Within r²SCAN and r²SCAN+rVV10, AlSiSe₃ in P3̄1m is found to have a static relative permittivity of 11. Within r2SCAN, Sr₂AlNbO₆ in Fm3̄m (uniaxial [110] strain of +1.6%) is found to have a static relative permittivity of 27. Experimentally, unstrained Sr2AlNbO6 (Fm-3m) has a static permittivity of 18.7 (polycrystal, 90 K, capacitance bridge). Within PBEsol, K₂GaF₅ in P4/mmm is found to have a static relative permittivity of 8. AgAsO₂ in C2 was studied in r2SCAN, where its static relative permittivity equals 8.